Computed values

TiSnTaS₆ (space group R3, rhombohedral) (ε_biax = +1.6% in the (0001) plane) was studied in LDA, where its density of states within about 0.2 eV of the Fermi level equals 0.208 states/eV per atom.
Within r2SCAN+rVV10, KPrSiS4 (space group P21) is found to have a rms displacement at 298 K (Si, a) of 0.098 Å, a rms displacement at 298 K (Si, b) of 0.103 Å, a rms displacement at 298 K (Si, c) of 0.107 Å, a rms displacement at 298 K (S, a) of 0.115 Å, a rms displacement at 298 K (S, b) of 0.127 Å and a rms displacement at 298 K (S, c) of 0.114 Å.
Within r²SCAN, PdPt₄ (space group Immm, orthorhombic) is found to have a plasma frequency of 6.81 eV, a rms Fermi velocity of 4.10 ×10⁵ m/s, a resistivity times mean free path of 5.33 ×10⁻¹⁶ Ω m², a lowest plasma frequency of 6.50 eV, a highest plasma frequency of 7.28 eV and a resistivity times mean free path along best axis of 4.61 ×10⁻¹⁶ Ω m².
Within r²SCAN, Mg₅Rh₆Sb (space group Immm, orthorhombic) is found to have a formation energy of -0.6 eV/atom.
MgGa₂O₄ (space group Pnma, orthorhombic) ([100], [010] shear strain component = +2.25%) was studied in r²SCAN (remark: doubtful), where its hole mass (harmonic mean over directions) equals 2.638 m_e.
Within r²SCAN, Cu2ZnSiTeS3 (space group Cm) is found to have an electrons per atom (filled shells, Cu 3d) of 9.8, a band centre from the valence band top (filled shells, Cu 3d) of -2.09 eV, an electrons per atom (filled shells, Zn 3d) of 10, a band centre from the valence band top (filled shells, Zn 3d) of -7.65 eV, an electrons per atom (filled shells, Si 3p) of 2.3 and an electrons per atom (filled shells, Te 5s) of 1.8.
Within RPA@r2SCAN, LaAuAl5 (space group P4/mmm) is found to have a formation energy of -0.3 eV/atom.
An interstitial Ta atom in cubic Sc₂O₃ (space group Ia-3, cubic) was studied in DD-RSH-CAM, where its zero phonon line (electron capture at charge +5) equals 3.88 eV, its relaxation energy (electron capture at charge +5) equals 1.19 eV, its mean phonon energy (electron capture at charge +5) equals 71 meV, its lower bound on the Huang Rhys factor (electron capture at charge +5) equals 16.7, its classical barrier to nonradiative capture (electron capture at charge +5) equals 1.53 eV and its emission peak if radiative (electron capture at charge +5) equals 2.70 eV.
SiO₂ (space group Cc, monoclinic) was studied in r²SCAN, where its lowest optical phonon at the zone centre (negative if imaginary) equals 42.13 cm⁻¹, its mean electronic relative permittivity equals 2.139 and its long-wavelength refractive index (mean over directions) equals 1.463. In experiments on it, the refractive index is 1.47 (tridymite, at 589 nm, average over directions). In experiments on SiO2 (amorphous), the electronic permittivity is 2.25.
Na2CaSnAs2 (space group Pmc21) was studied in r2SCAN+rVV10, where its nearest neighbours (Sn–As) equals 2.69 Å, its nearest neighbours (Na–As) equals 2.89 Å and its nearest neighbours (Ca–As) equals 2.93 Å.
CaNpTiO6 (space group P-31c) was studied in r2SCAN+U, where its field gradient Vzz (Ca) equals -0.125 ×10²¹ V/m², its field gradient's asymmetry (Ca) equals 0.00, its quadrupole coupling size (Ca) equals 0.123 MHz, its highest NQR line (Ca) equals 0.026 MHz, its field gradient Vzz (Ti) equals 1.48 ×10²¹ V/m² and its field gradient's asymmetry (Ti) equals 0.00.
Within r²SCAN, Ag₃AmS₃ (space group R-3, rhombohedral) is found to have a net magnetic moment of 0.9 μB/atom.
Within LAK, ScAlO3 perovskite (space group Pnma) is found to have a lattice constant a of 5.246 Å, a lattice constant b of 7.249 Å and a lattice constant c of 4.955 Å. As measured, it has a = 5.232, b = 7.204, c = 4.937 Å (diffraction, on the paper's own axes).
Within GGA-PBEsol, ordered Ta₀.₂₅Nb₀.₇₅As (space group C2, monoclinic) is found to have a formation energy of -0.7 eV/atom.
TlCdInI3Br3 (space group P1) was studied in LDA (remark: doubtful: it relaxed to a cell whose proportions differ from the given one's by over 8%), where its hole mass (harmonic mean over directions) equals 1.182 m_e, its highest zone-centre vibration of the computed cell equals 180.8 cm⁻¹ and its energy of mixing from TlCdInBr6 and TlCdInI6 in the P312 structure equals -9.803 meV/atom.
A sheet of Ni2PTe2 (space group P63/mmc) (1 layer) was studied in r2SCAN+rVV10, where its cleavage energy equals 0.4 J/m2.
SrZrF6 (space group Cmme) was studied in r²SCAN, where its strongest Raman line equals 572 cm-1, its strongest Raman line percent of area equals 44, its strongest Raman line efficiency equals 29 ×10⁻⁹ per cm per sr, its total Raman efficiency equals 66 ×10⁻⁹ per cm per sr and its mean electronic permittivity equals 2.39.
Within r²SCAN, the (211) surface of AcIr2Zn4 (space group P42/mnm) is found to have a work function of 3.8 eV.
Antisite S on the Te sublattice in CuGaTeS (space group Cc, monoclinic) (under the most favorable growth conditions for the defect) was studied in r2SCAN with HSE06 band edges, where its formation energy with Fermi level at valence band top (charge 0) equals 0.20 eV, its formation energy with Fermi level at valence band top (charge -1) equals 2.18 eV and its formation energy with Fermi level at valence band top (charge -2) equals 4.00 eV.
LiBiP₂Se₆ (space group R-3, rhombohedral) was studied in r2SCAN+rVV10, where its calculated band gap equals 1.9 eV.
Mg₂Zn₂Al (space group P4/mbm, tetragonal) was studied in PET-OMAD-S (machine-learned potential), where its formation energy equals 0.0 eV/atom.
ordered Cs₀.₇₅K₀.₂₅I (space group Cmmm, orthorhombic) was studied in r2SCAN+rVV10, where its energy above hull equals 43 meV/atom, its cohesive energy equals 2.87 eV/atom, its density equals 3.69 g/cm³ and its formation energy with spin-orbit coupling equals -1.719 eV/atom.
Within LAK, TaNbCo₂Al₄ (space group P-4m2, tetragonal) (remark: doubtful: it includes the strain energy of another functional's geometry) is found to have a formation energy of -0.1 eV/atom.
Ni₂Mo₃O₈ (space group P6₃mc, hexagonal) (ε_biax = -1% in the (0001) plane) was studied in r²SCAN (remark: doubtful: this method may have relaxed the cell to another structure than the given one), where its density of states within about 0.4 eV of the Fermi level equals 0.244 states/eV per atom, its spin polarisation near the Fermi level equals -69.28 %, its largest spin moment on one atom equals 1.646 μB, its energy relative to the unstrained cell equals 2.637 meV/atom and its mean in-plane stress, positive in tension equals -3.823 GPa. Experimentally, unstrained Ni2Mo3O8 (hexagonal, polar honeycomb M2Mo3O8 type, P63mc) has an ordered moment of 1.1 μB (single crystal, for Ni, 2 K, single-crystal neutron diffraction).
Co₃Al₂Si₃ (space group P-1, triclinic) was studied in r²SCAN, where its density equals 5.43 g/cm³.
Within r²SCAN, LaMgCu₂ (space group R-3m, rhombohedral) is found to have a quadrupole coupling size (Mg) of 12.9 MHz, a highest NQR line (Mg) of 3.88 MHz, a field gradient Vzz (Cu) of 5.86 ×10²¹ V/m², a field gradient's asymmetry (Cu) of 0.00, a quadrupole coupling size (Cu) of 31.2 MHz and a highest NQR line (Cu) of 15.6 MHz.
Ba5Mn3O12Cl (space group P63/m) was studied in r2SCAN+U, where its other spins edge below the valence band top equals 0.03 eV and its other spins edge above the conduction band bottom equals 0.05 eV.
Within r²SCAN, the B-N pair (B_C–N_C) in 4H-SiC is found to have a lowest energy found relative to the nearest pair (charge 0, 4.35 Å apart) of 0.18 eV and a lowest energy found relative to the nearest pair (charge 0, 4.36 Å apart) of 0.18 eV.
Within HSE06+SOC, CuAu-type CuInTe₂ is found to have a undoped Seebeck coefficient (300 K) of -610 μV/K, a undoped Seebeck coefficient (600 K) of -315 μV/K and a undoped Seebeck coefficient (900 K) of -218 μV/K.
Within r2SCAN+rVV10, ordered VSe₁.₅S₀.₅ (space group Pm, monoclinic) is found to have a log moment slope with log volume of 0.38 and a hydrostatic bulk modulus of 36.5 GPa.
Sr5Pt2 (space group C2/c) was studied in r²SCAN, where its volume equals 36 Å³/atom.
MnV₄S₈ (space group P6₃/mmc, hexagonal) was studied in r²SCAN, where its mean electron effective mass equals 1.20 m_e.